According to DFT-PBEsol, Au₂V (Cmcm, no. 63) (ε_biax = -1% in the (001) plane) has a magnetization M of 0.00 Bohr magnetons per atom. At the DFT-r2SCAN level, La2Sc2Si2O (I4/mmm) shows a Drude plasma energy ħΩ_p of 2.13 eV, a √⟨v_F²⟩ of 3.00 ×10⁵ m/s, a λ × ρ_0 of 35.9 ×10⁻¹⁶ Ω m², a lowest plasma frequency ω_p of 1.57 eV, a plasma frequency along the direction where it is highest of 2.36 eV and a ρ × λ (best axis) of 30.9 ×10⁻¹⁶ Ω m². At the DFT-r2SCAN level, Pd₂DyGe (Pnma, no. 62) shows a minimum Pd–Ge interatomic distance of 2.51 Å and a minimum Dy–Ge interatomic distance of 2.99 Å. According to DFT-HSE06, SnGeSi₂ (I2₁2₁2₁, no. 24) has a calculated electronic band gap of 0.99 eV. At the DFT-r2SCAN level, an AuCuSe₄(100) slab (P2₁/m, no. 11) (top layer Cu, then Se) shows a directionally averaged tensile surface stress of -0.5 N/m. According to DFT-HSE06, MnCa₂I₆ (R3̄, no. 148) has a calculated E_g (1L) of 4.27 eV. At the r2SCAN+rVV10 level, monoclinic Nb₂O₅(100) covered by hexagonal InGaO₃(0001) shows an ideal work of separation (W_sep) of 1.28 J/m2, a minimum distance across the interface d_min of 1.87 Å and a potential step due to the interface dipole of 0.79 eV. According to WC, Zr₂GeC (P6₃/mmc, no. 194) (using the Zr₂PbC cell parameters) has an average DOS within approximately ±0.2 eV of the Fermi level of 0.455 states/eV per atom. At the r2SCAN + SOC level, n-type carriers in WLu₂O₆ (P2/c, no. 13) (remark: The electrons are so heavy that they may hop rather than move in bands, which the calculation assumes) shows a peak relaxation-time-normalized power factor at room temperature of 6.9 ×10¹⁰ W/(m K² s) and a peak relaxation-time-normalized power factor at 600 K of 9.3 ×10¹⁰ W/(m K² s). According to r2SCAN+rVV10, Sn₂Cr₂S₅ (Pbcm, no. 57) has a V/N of 21.4 Å^3/atom. At the DFT-r2SCAN level, TiZr₂Ba₃O₉ (P3̄m1, no. 164) (for T = 600 K) shows a median heat-carrier MFP of 2.1 nm, a median v_g (heat carriers) of 3.2 km s⁻¹ and a median τ of heat-carrying phonons of 1.3 ps. According to r2SCANh, CuMnVO4 (Cmcm) has a V/N of 11.4 Å^3/atom. Experiment gives it a volume of 11.67 Å³/atom (293 K, diffraction). According to DFT-PBEsol, Cu₂Mg₂Ba (I4/mmm, no. 139) has a lowest ω_opt(Γ) (< 0 if imaginary) of 95.14 cm⁻¹. At the rVV10 level, C₁₂H₁₆NiO₂Te₈ (P1̄, no. 2) shows an average DOS within approximately ±0.4 eV of the Fermi level of 0.175 states/eV per atom. At the DFT-HSE06 level, KBC₅ (P6̄m2, no. 187) shows a calculated electronic band gap of 0.89 eV. At the r2SCAN + SOC level, CaAg4F6 (P1) (remark: The undoped crystal's own electrons and holes change the coefficient by 10 μV/K or more up to 10¹⁸ per cm³ at 600 K and up to 10¹⁹ at 900 K, and the second set's often at heavier doping and lower temperature too. Those values, of which some even have their sign reversed, hang on the gap, and on giving electrons and holes the same relaxation time. r2SCAN usually makes a gap too narrow. HSE06 gives these bands a gap of 2.35 eV; The holes are so heavy that they may hop rather than move in bands, which the calculation assumes) shows an undoped Seebeck coefficient along the best-conducting direction at 600 K of -826 μV K⁻¹, an undoped Seebeck coefficient along the best-conducting direction at 900 K of -576 μV K⁻¹, an intrinsic Seebeck coefficient along the second most conductive axis at 600 K of -781 μV K⁻¹, an intrinsic Seebeck coefficient along the second most conductive axis at 900 K of -539 μV K⁻¹, an intrinsic Seebeck coefficient along the least conductive principal axis at 600 K of -839 μV K⁻¹ and an intrinsic Seebeck coefficient along the least conductive principal axis at 900 K of -572 μV K⁻¹.